formula & space group & case & theory & remark & result & lab value \\
\hline
intermetallic Zn₁₂InGa₇ & R3̄m, rhombohedral & - & r²SCAN & - & reflectance (450 nm) 88 %; reflectance (550 nm) 88 %; reflectance (633 nm) 87 %; reflectance (650 nm) 87 % & - \\
Nb₃B₄ (niobium boride) & Immm, orthorhombic & for T = 300 K & r²SCAN & - & median free path (heat carriers) 190 nm; median speed (heat carriers) 4.3 km/s; median lifetime (heat carriers) 44 ps & - \\
w-aluminium nitride & - & hafnium-silicon pair (Hf_Al–Si_Al) & HSE06 & the host may rearrange around Hf_Al–Si_Al(-2) & binding energy (positive if they attract) (Hf_Al(-1) + Si_Al(-1) → Hf_Al–Si_Al(-2)) 1.66 eV & - \\
LaZn₂P₂ (lanthanum zinc phosphide) & P3̄m1, trigonal & - & r²SCAN & - & colour CIELAB (L*) 65; colour CIELAB (a*) 0.00; colour CIELAB (b*) -7; colour CIELAB (C*) 7 & - \\
Au1 La2 O1 P2 & C2/m, monoclinic & free holes & r2SCAN + spin-orbit coupling & The undoped crystal's own electrons and holes change the coefficient by 10 μV/K or more up to 10¹⁹ per cm³ at 300 K, up to 10²⁰ at 600 K and up to 10²⁰ at 900 K, and the second set's often at heavier doping and lower temperature too. Those values, of which some even have their sign reversed, hang on the gap, and on giving electrons and holes the same relaxation time. r2SCAN usually makes a gap too narrow. HSE06 gives these bands a gap of 0.18 eV & Seebeck coefficient at 300 K (doping 1e+18 per cm³) -48 μV/K; Seebeck coefficient at 300 K (doping 1e+19 per cm³) 9 μV/K; Seebeck coefficient at 300 K (doping 1e+20 per cm³) 97 μV/K; Seebeck coefficient at 300 K (doping 1e+21 per cm³) 10 μV/K & - \\
BaAl2HfO6 & I-42m & - & LAK & - & calculated smallest direct gap 3.998 eV & - \\
intermetallic Ni₁₄IrCu & Amm2, orthorhombic & - & r2SCAN + spin-orbit coupling & - & orbital moments (spins along b, Cu) 0.006 μB & - \\
Th7Ir3 & P63mc & - & r²SCAN & - & absorption of a small sphere in water (400 to 700 nm) 17 μm²/μm³; absorption of a small sphere in water (700 to 1350 nm) 3.0 μm²/μm³ & - \\
EuIr₂Ge₂ (europium iridium germanide) & I4/mmm, tetragonal & - & r²SCAN & - & mean interband ε2 from 800 to 2500 nm 24 & - \\
chalcopyrite CdSnAs2 & I-42d & +3% biaxial strain in the (001) plane, other dimensions held & r²SCAN & - & energy relative to the unstrained cell 17.37 meV/atom; mean in-plane stress, positive in tension 3.186 GPa & - \\
intermetallic Ba₃Rh₂Zn₄ & C2/m, monoclinic & - & r²SCAN & - & resistivity times mean free path along worst axis 34.6 ×10⁻¹⁶ Ω m² & - \\
H4 Se4 Tl3 & P1̄, triclinic & - & r2SCAN+rVV10 & - & reflectance (450 nm) 23 %; reflectance (550 nm) 28 %; reflectance (633 nm) 33 %; reflectance (650 nm) 33 % & - \\
Sr₂CaO₃ (strontium calcium oxide) & P3̄m1, trigonal & ε_biax = +1% in the (0001) plane & PBEsol & - & volume 16.0 Å³ per atom & - \\
MnSc₂VO₆ (manganese scandium vanadium oxide) & P1, triclinic & - & r2SCAN+U & - & rms displacement at 298 K (V, a) 0.064 Å; rms displacement at 298 K (V, b) 0.062 Å; rms displacement at 298 K (V, c) 0.064 Å; rms displacement at 298 K (O, a) 0.073 Å; rms displacement at 298 K (O, b) 0.075 Å; rms displacement at 298 K (O, c) 0.078 Å & - \\
ZrNi₂Ge₂ (zirconium nickel germanide) & I4/mmm, tetragonal & - & SevenNet-l3i5 (machine-learned potential) & - & energy of formation -0.57 eV per atom & - \\
Ge1 Li4 Se3 Te1 & Pmn2₁, orthorhombic & - & HSE06 & - & calculated band gap 2.53 eV & - \\
BeCrSnF₆ (beryllium chromium tin fluoride) & P1, triclinic & - & r2SCAN+U+rVV10 shifted to the HSE06 gap & - & refractive index at 589 nm (at 43° from b) 1.59; refractive index at 589 nm (at 36° from c) 1.61; refractive index at 589 nm (at 55° from c) 1.63 & - \\
TaNb₃S₈ (tantalum niobium sulfide) & R3̄m, rhombohedral & - & r2SCAN+rVV10 & - & energy of formation -1.18 eV per atom & - \\
BaCa₂PtO₅ (barium calcium platinum oxide) & Immm, orthorhombic & - & r²SCAN & - & volume 14.1 Å³ per atom & - \\
intermetallic PtAu₂Sn₂Bi₂ & C2/m, monoclinic & - & r²SCAN & - & colour CIELAB (L*) 89; colour CIELAB (a*) 2; colour CIELAB (b*) 1; colour CIELAB (C*) 2 & - \\
Al5 As4 In1 P2 & P3m1, trigonal & under biaxial strain of -1.5% in the (0001) plane, other dimensions fixed & HLE17 & - & calculated smallest direct gap 1.623 eV & - \\
ScNbRh2Bi2 & Pmn21 & - & HSE06 & - & calculated least direct gap 1.16 eV; calculated band gap with spin-orbit coupling 0.86 eV; calculated least direct gap with spin-orbit coupling 1.15 eV & - \\
Tl₃Fe₂PaO₆ (thallium iron protactinium oxide) & P3̄m1, trigonal & - & r2SCAN+U shifted to the HSE06 gap & - & refractive index at long wavelengths 2.33; electronic permittivity 5.42; refractive index at 589 nm 2.63; birefringence at long wavelengths 0.336; birefringence at 589 nm 0.719; onset of direct absorption at 1 per μm 2.52 eV & - \\
ZrSbH & P-6m2 & - & r²SCAN & - & sunlight absorbed by an opaque piece 50 %; daylight through a 10 nm film 26 %; width of hyperbolic range 0.00 eV; mean interband ε2 from 800 to 2500 nm 14 & - \\
ThV₂O₇ (thorium vanadium oxide) & P2₁/m, monoclinic & - & r2SCAN+U & - & energy of formation -2.90 eV per atom & - \\
In2GaAl2P5 & I-4m2 & - & TASK & - & calculated band gap 2.38 eV & - \\
intermetallic CaAuGaAl₂ & I4mm, tetragonal & - & r²SCAN & - & electrons per atom (filled shells, Au 5d) 9.6; band centre from the Fermi level (filled shells, Au 5d) -5.55 eV; electrons per atom (filled shells, Ga 4s) 1.2; band centre from the Fermi level (filled shells, Ga 4s) -6.59 eV; electrons per atom (filled shells, Ga 4p) 2.8; band centre from the Fermi level (filled shells, Ga 4p) -2.70 eV & - \\
LaYO2(O2) & Cm & - & r²SCAN & - & mean linear thermal expansion (100 K) 4.2 ppm/K; mean linear thermal expansion (200 K) 7.9 ppm/K; mean linear thermal expansion (300 K) 9.4 ppm/K; mean linear thermal expansion (400 K) 10.0 ppm/K; mean linear thermal expansion (500 K) 10.4 ppm/K; mean linear thermal expansion (700 K) 10.7 ppm/K & - \\
Cs2CuCl4 & Pnma & - & r²SCAN & - & isotropic shear modulus 4.55 GPa; isotropic Young's modulus 12.3 GPa; isotropic Poisson's ratio 0.352; elastic constant C11 23.8 GPa; elastic constant C12 6.8 GPa; elastic constant C13 11.1 GPa & - \\
C5H3ClN2O2 & P1 & at 6 GPa & r2SCAN+D3(BJ) & - & lattice constant a 3.330 Å; lattice constant b 5.500 Å; lattice constant c 6.673 Å; density 2.219 g/cm³; mean distance to the nearest neighbour 1.221 Å; shortest distance from H to its first shell of neighbours 1.076 Å & C5H3ClN2O2 (P1): a = 3.76, b = 5.864, c = 7.019 Å (single crystal, 100 K, single-crystal X-ray diffraction, on the paper's own axes) \\
As1 In1 S3 & Pnma, orthorhombic & sulfur vacancy (V_S), 4c position, (x, y, z) = (0.32, 0.25, 0.2), growth chemical potentials minimizing the defect's E_form & r2SCAN+rVV10 with HSE06 band edges & - & formation energy with Fermi level at valence band top (charge +2) -1.20 eV & - \\
intermetallic V₄Rh₄Ir₅ & I4/m, tetragonal & - & r²SCAN & - & plasma frequency 3.40 eV; rms Fermi velocity 2.73 ×10⁵ m/s; resistivity times mean free path 12.8 ×10⁻¹⁶ Ω m²; lowest plasma frequency 3.14 eV; highest plasma frequency 3.86 eV; resistivity times mean free path along best axis 9.75 ×10⁻¹⁶ Ω m² & - \\